Calculated properties

crystal & symmetry & case & theory & remark & result & measured \\
\hline
SnAg2TeSe2(110) surface & Cmc2_1, orthorhombic & AgSnTeSe-terminated, with Ag beneath, from the bulk band edges & r²SCAN+rVV10 & - & surface electron affinity 5.04 eV & - \\
Zn2P2S6(010) surface & C2/m, monoclinic & ZnS2-terminated, with P2S2 beneath, from the bulk band edges & r²SCAN+rVV10 & - & surface electron affinity 3.54 eV & - \\
MoWO6 & - & two-dimensional (2D) nanosheet, biaxial in-plane strain ε = +0.8% & DFT (PBEsol) & doubtful & electron affinity 6.94 eV & - \\
BaBi2Ta2O9 & I4/mmm & (001) surface, ending in BaO over 2 O, from the bulk band edges & hybrid DFT (HSE06) & - & surface electron affinity 0.41 eV & - \\
2H-WS2 & P63/mmc & sheet, 2 layers & r²SCAN+D3(BJ) & - & surface electron affinity 3.92 eV & WS2 (R3m): surface electron affinity 3.62 eV (film, 1 layer, inverse photoemission with UPS) \\
Dy3GaS6 & Cmc21 & (110) surface, ending in S over Dy, from the bulk band edges & hybrid DFT (HSE06) & 4f levels left out & surface electron affinity 3.27 eV & - \\
Pb2CdSnSe4 & R3m & (11-20) surface, 10.5 Å film & DFT (r2SCAN) & - & surface electron affinity 4.02 eV & - \\
BiInSnTe4 & - & two-dimensional (2D) nanosheet, ε = +3% along the shortest lattice translation, zero transverse strain & HSEsol & doubtful & electron affinity 4.28 eV & - \\
TiInCoS3(001) surface & P2_1/m, monoclinic & S-terminated, with TiS beneath, from the bulk band edges & DFT (r2SCAN) & - & surface electron affinity 4.78 eV & - \\
K2NiZr2F12·6H2O & P21/c & (100) surface, ending in F over H, from the bulk band edges & r²SCAN+U & - & surface electron affinity 1.89 eV & - \\
α-Al2SrO4(001) surface & - & Sr-terminated, with O beneath, from the bulk band edges & hybrid DFT (HSE06) & - & surface electron affinity 0.13 eV & - \\
full-Heusler SnTiRu2(110) surface & - & SnTiRu2-terminated, with SnTiRu2 beneath, from the bulk band edges & hybrid DFT (HSE06) & - & surface electron affinity 3.23 eV & - \\
SnGeTe2(10-11) surface & R-3m, rhombohedral & terminated by half a layer of Ge, with Te beneath, from the bulk band edges & r²SCAN+rVV10 & - & surface electron affinity 4.06 eV & - \\
Rh2SrF11(110) surface & I4/mcm, tetragonal & RhF4-terminated, with F beneath, from the bulk band edges & DFT (r2SCAN) & - & surface electron affinity 6.16 eV & - \\
Ba3P3N7(100) surface & P2/c, monoclinic & terminated by half a layer of Ba, with N beneath, from the bulk band edges & DFT (r2SCAN) & - & surface electron affinity -0.46 eV & - \\
MnCaSr3O6(11-20) surface & R-3c, rhombohedral & terminated by 2 Sr, with 2 O beneath, from the bulk band edges & r²SCAN+U & - & surface electron affinity 0.90 eV & - \\
NaInW2O8 & P2/c & (100) surface, ending in half a plane of Na over O, from the bulk band edges & DFT (r2SCAN) & - & surface electron affinity 1.15 eV & - \\
wurtz-stannite MgCu2SiSe4(120) surface & - & CuSe-terminated, with MgSe and Se beneath, from the bulk band edges & DFT (r2SCAN) & - & surface electron affinity 3.62 eV & - \\
Ti3La2Li2O10(101) surface & I4/mmm, tetragonal & Li-terminated, with O beneath, from the bulk band edges & DFT (r2SCAN) & - & surface electron affinity 3.75 eV & - \\
reidite (ZrSiO4) & - & (110) surface, terminated by 2 O, with ZrSi beneath, from the bulk band edges & DFT (r2SCAN) & - & surface electron affinity 2.98 eV & - \\
Mn4OF6(100) surface & P4_2/nmc, tetragonal & Mn2OF2-terminated, with 2 F beneath, from the bulk band edges & r²SCAN+U & - & surface electron affinity 2.25 eV & - \\
BiGaPt2Zr2(001) surface & I-42d, tetragonal & terminated by 2 Pt, with Zr2GaBi beneath, from the bulk band edges & hybrid DFT (HSE06) & - & surface electron affinity 3.69 eV & - \\
tetragonal Ba2YCu3O6 & P4/mmm & (102) surface, ending in O over CuO (out of CuO2) and Ba, from the bulk band edges & DFT (r2SCAN) & - & surface electron affinity 3.92 eV & - \\
Mo2HfO8(0001) surface & P-3m1, trigonal & O-terminated, with Mo beneath, from the bulk band edges & r²SCAN+rVV10 & - & surface electron affinity 5.42 eV & - \\
pyrite-type PtP2(100) surface & Pa-3, cubic & P-terminated, with Pt beneath, from the bulk band edges & DFT (r2SCAN) & - & surface electron affinity 4.47 eV & - \\
ScRbO2(10-14) surface & R-3m, rhombohedral & O-terminated, with RbSc beneath, from the bulk band edges & hybrid DFT (HSE06) & - & surface electron affinity -0.46 eV & - \\
AlIn3Sb4(101) surface & I-42m, tetragonal & terminated by half a layer of Sb, with In beneath, from the bulk band edges & r²SCAN+rVV10 & - & surface electron affinity 3.88 eV & - \\
Cu2SrSiS4(100) surface & I-42m, tetragonal & 15.3 Å thick & hybrid DFT (HSE06) & - & surface electron affinity 3.05 eV & - \\
Sb2Te2S(010) surface & Pnma, orthorhombic & Sb2Te2S-terminated, with Sb2Te2S beneath, from the bulk band edges & hybrid DFT (HSE06) & - & surface electron affinity 4.31 eV & - \\
Mg3Rb4H10(010) surface & Cmce, orthorhombic & RbH-terminated, with Mg beneath, from the bulk band edges & DFT (r2SCAN) & - & surface electron affinity -0.25 eV & - \\
TiYNaO4(211) surface & Pbcm, orthorhombic & Na2O-terminated, with 2 O beneath, from the bulk band edges & hybrid DFT (HSE06) & - & surface electron affinity 2.81 eV & - \\
tetragonal Pb3O4(110) surface & - & Pb-terminated, with O beneath, from the bulk band edges & DFT (r2SCAN) & - & surface electron affinity 3.49 eV & - \\